Calculated properties

compound & symmetry & system & theory & remark & volume [Å³/atom] & experiment \\
\hline
NdNi2SbO6 & P6_3/m & - & r²SCAN+U+rVV10 & - & 11.8 & - \\
Ba-Pd-Ga-Al compound Ba2Pd2GaAl & Ibam & - & r²SCAN+rVV10 & - & 26.8 & - \\
VMnCoPt & P-1 & - & PBEsol & doubtful & 12.1 & - \\
Sc4SnSbTe2 & P2/m & - & r²SCAN & - & 25.6 & - \\
HoPt2 & Fd-3m & - & vdW-DF-cx & - & 18.1 & volume = 18.23 Å³/atom (diffraction) \\
scandium vanadium cobalt antimonide ScVCo2Sb2 & Pmn2_1 & - & r²SCAN & - & 17.1 & - \\
magnesium cadmium zinc telluride MgCd2ZnTe4 & Pmm2 & - & r²SCAN & - & 33.1 & - \\
La3Y3P2As4 & C2 & - & SevenNet-0 (machine-learned potential) & - & 26.6 & - \\
Mg-Hf-Pt-Zn compound MgHfPtZn & F-43m & - & r²SCAN & - & 16.9 & - \\
pseudobrookite-type Al2TiO5 & - & ε_biax = +1.2% in the (001) plane & r²SCAN & - & 10.3 & - \\
barium bismuth tin oxide Ba4BiSn3O12 & Im-3m & - & r²SCAN & - & 14.8 & - \\
Cu14ZnGa & Amm2 & - & r²SCAN & - & 11.8 & - \\
Sr2Ge2Se5 & P2_1/c & - & r²SCAN & - & 27.2 & - \\
KTlPb2Cl6 & R3 & +1% biaxial strain in the (10-10) plane & PBEsol & - & 32.9 & - \\
NaLiMgAlBTe5 & C222_1 & - & B3LYP & - & 30.6 & - \\
WNi7 & P-6m2 & - & PBEsol & - & 11.0 & - \\
yttrium palladium germanide Y2Pd6Ge & P-3m1 & - & r²SCAN & - & 17.8 & - \\
nickel aluminum germanide NiAlGe & F-43m & - & r²SCAN & - & 14.6 & - \\
Yb-Ni-Ga compound Yb4Ni10Ga21 & C2/m & - & r²SCAN & - & 15.0 & - \\
TeBr & C2/m & - & r²SCAN+rVV10 & - & 32.9 & - \\
Al2Ge & P63/mmc & - & rev-vdW-DF2 & - & 23.1 & - \\
calcium zinc phosphide CaZnP & C2/m & - & HSE06 & - & 21.4 & - \\
strontium calcium thallium arsenide SrCa2Tl2As4 & C2/m & - & PBEsol & - & 29.1 & - \\
indium aluminum nitride InAlN2 & R-3m & external pressure of 7.5 GPa & SevenNet-0 (machine-learned potential) & - & 10.3 & - \\
TaVS2Se2 & R3m & - & rev-vdW-DF2 & - & 19.4 & - \\
Mg-Cu-Ga compound MgCuGa & P-62m & - & optB86b-vdW & - & 16.1 & - \\
titanium indium nitride Ti2InN & R3m & - & PET-OMAD-S (machine-learned potential) & - & 14.0 & - \\
CdZn5Se3S3 & R3 & superlattice, 1/1 stacking & r²SCAN & - & 22.0 & - \\
Mg-Pd-Ga compound Mg2Pd2Ga & Immm & - & r²SCAN & - & 17.3 & - \\
Rb2CaCl2I2 & I4/mmm & - & LDA & - & 34.4 & - \\
strontium cobalt fluoride SrCoF5 & P2_1/c & - & r²SCAN+U & - & 13.1 & - \\
manganese iron boride MnFeB2 & P2_1/m & - & r²SCAN & - & 8.2 & - \\